{"formula": "CsCl-type YSb", "xc": "DFT-r2SCAN", "magnetic moment per atom [Bohr magnetons per atom]": 0.00}
{"formula": "LiMgPdSn-type VFeCoSi", "observed": "VFeCoSi (alloy, Fm-3m): saturation moment per atom = 0.525 μB (film, 10 K, saturation magnetisation)", "xc": "DFT-r2SCAN", "magnetic moment per atom [Bohr magnetons per atom]": 0.49}
{"formula": "CsCuUTe4", "sg": "P21/m, No. 11", "xc": "r2SCAN+rVV10", "magnetic moment per atom [Bohr magnetons per atom]": 0.00}
{"formula": "Ni3PtO2(BO3)2", "sg": "C2/m, No. 12", "xc": "r2SCAN+U", "magnetic moment per atom [Bohr magnetons per atom]": 0.00}
{"formula": "Eu(BF4)Cl", "sg": "Pmn21, No. 31", "xc": "DFT-r2SCAN", "magnetic moment per atom [Bohr magnetons per atom]": 1.00}
{"formula": "Nb12NiIn3", "sg": "Pmmm, No. 47", "xc": "DFT-r2SCAN", "magnetic moment per atom [Bohr magnetons per atom]": 0.00}
{"formula": "Np2O(PO4)2", "sg": "Cmce, No. 64", "xc": "DFT-r2SCAN", "magnetic moment per atom [Bohr magnetons per atom]": 0.46}
{"formula": "Rh2VSn", "sg": "I4/mmm, No. 139", "xc": "SCAN", "remark": "in its own antiferromagnetic order", "magnetic moment per atom [Bohr magnetons per atom]": 0.00}